Simulation summary

compound	space group	system	method	remark	result	expt.
Tl2TeBr6	P4/mnc	on the r2SCAN+rVV10 structure	r²SCAN+rVV10 with independent particles and HSE06's gap, where absorption reaches 1 per μm	by direct transitions alone, 0.21 eV above the indirect gap	calculated optical gap 2.84 eV	optical gap 2.06 eV (optical)
tetragonal Ru$_{2}$CrSi	P4/mmm	-	r²SCAN with spin–orbit coupling	-	orbital moments (spins along c, Cr) -0.017 μB	-
tetragonal PdNi$_{2}$Ga	P4/mmm	biaxial ε$_{∥}$ = -1.6%, (110) plane	PET-OMat-S (machine-learned potential)	-	volume 12 Å³/atom	-
rhombohedral BaB$_{2}$PbO$_{6}$	R-3	biaxial ε$_{∥}$ = +1%, (10-10) plane	MACE-MPA-0 (machine-learned potential)	-	energy relative to the unstrained cell 1.102 meV/atom; mean in-plane stress, positive in tension 1.228 GPa	-
zinc-blende AlP	F-43m	-	SCAN	-	elastic constant C33 139 GPa; elastic constant C44 67.7 GPa; elastic constant C66 67.7 GPa	-
triclinic MgIn$_{6}$WO$_{12}$	P-1	-	r²SCAN+U	-	rms displacement along one axis at 298 K (Mg) 0.072 Å; rms displacement along one axis at 298 K (In) 0.066 Å; rms displacement along one axis at 298 K (W) 0.059 Å; rms displacement along one axis at 298 K (O) 0.077 Å	-
monoclinic Zr$_{2}$Pd$_{3}$Au$_{2}$	C2/m	-	r2SCAN	-	plasma frequency 3.40 eV; rms Fermi velocity 4.53 ×10⁵ m/s; resistivity times mean free path 20.7 ×10⁻¹⁶ Ω m²; lowest plasma frequency 2.71 eV; highest plasma frequency 3.79 eV; resistivity times mean free path along best axis 16.7 ×10⁻¹⁶ Ω m²	-
NiAs-type BaO	-	P = 16 GPa	LDA	-	electron effective mass 0.44 m_e	BaO (phase not stated) at ambient pressure: electron mass 0.86 m_e (500 to 700 K, polaron, Hall mobility)
tetragonal HfZrRu	I4mm	-	r2SCAN	-	reflectance (450 nm) 56 %; reflectance (550 nm) 53 %; reflectance (633 nm) 50 %; reflectance (650 nm) 50 %	-
hexagonal YCuO$_{3}$	P6$_{3}$cm	-	r2SCAN	-	plasma frequency 0.52 eV; rms Fermi velocity 0.96 ×10⁵ m/s; resistivity times mean free path 192 ×10⁻¹⁶ Ω m²; lowest plasma frequency 0.22 eV; highest plasma frequency 0.62 eV; resistivity times mean free path along best axis 139 ×10⁻¹⁶ Ω m²	-
monoclinic Cu$_{2}$Al$_{2}$Te$_{3}$S	C2	-	derived from HSE06, and from the study of doping limits (r²SCAN+rVV10, against HSE06's band edges)	-	span between the two doping limits 1.06 eV	-
triclinic AuAsAt	P-1	-	r²SCAN+rVV10	-	mean Bader charge (Au) -0.17 e; mean Bader charge (As) 0.24 e; mean Bader charge (At) -0.08 e	-
rhombohedral Ba$_{4}$ZrO$_{6}$	R-3c	-	r²SCAN with spin–orbit coupling	-	valence spin splitting 0.00 meV; valence spin splitting coefficient α 0.00 eV Å; conduction spin splitting 0.00 meV; conduction spin splitting coefficient α 0.00 eV Å	-
trigonal Sb$_{2}$B$_{3}$N$_{3}$Te$_{3}$	P321	-	r2SCAN	-	bulk modulus 45 GPa	-
Sr-terminated SrHfO$_{3}$ (101) (orthorhombic perovskite structure) covered by Pt (111)	-	-	r²SCAN+rVV10 with HSE06 band edges	-	electron barrier 3.11 eV	-
triclinic CuZr$_{7}$O$_{16}$	P1	-	PBE0	the magnetic order is undecided	magnetic moment 0.0 μB/atom	-
tetragonal La$_{2}$Pt$_{4}$Al$_{3}$Si	P-4m2	-	PBEsol	-	density of states within about 0.4 eV of the Fermi level 0.609 states/eV per atom	-
monoclinic Ag$_{2}$IF·H$_{2}$O	P2$_{1}$	-	r²SCAN with spin–orbit coupling	-	undoped Seebeck coefficient (best conducting, 900 K) -410 μV/K; undoped Seebeck coefficient (second, 900 K) -743 μV/K; undoped Seebeck coefficient (third, 900 K) -797 μV/K	-
Gd2AsO5	P4/n	-	Boltzmann equation in the hybrid HSE06	without scattering by spins	ratio of the best direction's lattice thermal conductivity to the worst's at 300 K by the Boltzmann equation in HSE06 1.18; lattice thermal conductivity in its worst direction at 300 K by the Boltzmann equation in HSE06 3.84 W/(m K); mean lattice thermal conductivity in HSE06 at 300 K 4.07 W/(m K)	-
Ba3Cu2Sc2O5S2	I4/mmm	-	r2SCAN	-	highest polar longitudinal frequency 770 cm-1	-
cubic Ca$_{4}$TeS$_{3}$	Pm-3m	temperature: 300, grain: 20, mass of: Te, mass: 79.0	Boltzmann equation in r²SCAN, with Te's mass set to 79	-	mean lattice thermal conductivity in grains of 20 nm at 300 K by the Boltzmann equation in r2SCAN, with one element's mass changed 2.61 W/(m K)	-
CaPd2As2	P4/nmm	-	r2SCAN	-	colour CIELAB (L*) 80; colour CIELAB (a*) 0.00; colour CIELAB (b*) 31; colour CIELAB (C*) 31	-
monoclinic BaSr$_{2}$Mg$_{3}$O$_{6}$	C2	+4.5% [100]/[010] shear strain	HSE06	-	calculated smallest direct gap 4.795 eV; hole mass (harmonic mean over directions) 2.784 m_e; energy relative to the unstrained cell 4.249 meV/atom; shear stress 1.912 GPa	-
tetragonal Mg$_{2}$Ru$_{4}$Al$_{3}$	I4/mmm	-	r2SCAN	-	bulk modulus 123 GPa	-
monoclinic Ni$_{4}$Ge$_{3}$Si	P2$_{1}$/m	-	r2SCAN	-	rms displacement along one axis at 298 K (Ni) 0.073 Å; rms displacement along one axis at 298 K (Ge) 0.072 Å; rms displacement along one axis at 298 K (Si) 0.075 Å	-
trigonal BaCaMg$_{2}$Ge$_{2}$	P-3m1	-	r2SCAN	-	interband ε2 (3 eV) 16; interband ε2 (5 eV) 6.2	-
rhombohedral LiBiSi$_{2}$O$_{6}$	R3	-	CHGNet 0.3.0 (machine-learned potential)	-	shear modulus (Hill average) 103.0 GPa; Young's modulus (Hill average) 258.7 GPa; elastic constant C11 354.5 GPa; elastic constant C12 134.3 GPa; elastic constant C13 78.13 GPa; elastic constant C33 313.6 GPa	-
MnPtTiO6	P-31c	-	r²SCAN+U	-	largest spin moment within a sphere 2.63 μB; mean spin splitting in the top 1 eV of filled states 0.030 eV; mean spin splitting in the bottom 1 eV of empty states 0.021 eV; best other order less best altermagnet 1.6 meV per magnetic atom	-
monoclinic Na$_{3}$In$_{2}$RhO$_{6}$	C2/m	-	r2SCAN	-	mean Bader basin volume (Na) 7.8 Å³; mean Bader basin volume (In) 11.8 Å³; mean Bader basin volume (Rh) 12.4 Å³; mean Bader basin volume (O) 13.7 Å³	-
hexagonal Zr$_{3}$Ni$_{2}$RuGa$_{3}$	P-62m	-	r2SCAN	-	interband ε2 (0.5 eV) 43; interband ε2 (0.75 eV) 38; interband ε2 (1 eV) 24; interband ε2 (1.25 eV) 14; interband ε2 (1.5 eV) 21; interband ε2 (2 eV) 20	-
tetragonal SrInAlTe$_{4}$	P4/nbm	temperature: 600 K	r²SCAN+rVV10	-	frequency below which heat is carried (50%) 30 cm-1; frequency below which heat is carried (90%) 71 cm-1	-
monoclinic BaHfSb$_{2}$O$_{8}$	C2/m	-	HSE06+BSE	-	binding energy of the lowest direct exciton 1.322 eV; energy of the lowest bright exciton 3.087 eV; refractive index at 589 nm with excitons 1.919	-